DFT results

crystal; symmetry; case; functional; cell volume per atom [A^3/atom]; experiment
tetragonal NbAlPbSrO6; P4/nmm; -; r2SCAN; 11.9; -
orthorhombic Li2Ge2O5; Ccc2; -; r2SCAN+rVV10; 12.4; -
AlB2-type MgB2; -; P = 5 GPa; PET-OMat-S (machine-learned potential); 9.3; MgB2 (P6/mmm) at ambient pressure: volume 9.68 Å³/atom (diffraction)
tetragonal palladium aluminum iodide (Pd5AlI2); I4/mmm; -; r2SCAN+rVV10; 20.3; volume 20.07 Å³/atom (diffraction)
Zn2Al3Sb3Se2; Imm2; -; r2SCAN+rVV10; 26.4; -
B1 PbS; -; -; LDA; 25.1; volume 25.86 Å³/atom (120 K, diffraction)
monoclinic YBrCl4; P21; nonmagnetic calculation; r2SCAN+rVV10; 25.6; -
rhombohedral mercury tantalum selenide (Hg3Ta2Se4); R-3m; -; r2SCAN+D4; 24.2; -